First-principles data

Compound, Symmetry, System, Functional, Remark, Calculated optical gap [eV], observed
hexagonal La2O2S, -, on the r2SCAN structure, "r2SCAN with independent particles and HSE06's gap, where absorption reaches 1 per μm", "by direct transitions alone, 0.52 eV above the indirect gap", 4.63, -
Er2Ba3P4S16, "Pbcn, no. 60", on the r2SCAN structure, "G0W0 and the Bethe-Salpeter equation, for the lowest exciton, which may be dark or indirect", 4f levels left out, 3.77, -
chalcopyrite SnZnAs2, -, on the r2SCAN+rVV10 structure, "r2SCAN with spin-orbit coupling, by independent particles and with the shift to HSE06's gap, where absorption reaches 1 per μm", -, 0.66, band gap 0.7 eV
monoclinic GaTe, -, on the r2SCAN+rVV10 structure, "r2SCAN+rVV10 with independent particles and HSE06's gap, where absorption reaches 1 per μm", -, 1.98, "band gap 1.66 eV (monoclinic layered, photoluminescence)"
γ-AgI, -, on the r2SCAN+rVV10 structure, "r2SCAN+rVV10 with independent particles and HSE06's gap, where absorption reaches 1 per μm", -, 2.52, "band gap 2.91 eV (sphalerite, 4 K, direct)"
CsCl-type CsI, -, on the r2SCAN+rVV10 structure, "r2SCAN+rVV10 with independent particles and HSE06's gap, where absorption reaches 1 per μm", "by direct transitions alone, 0.09 eV above the indirect gap", 5.06, band gap 6.2 eV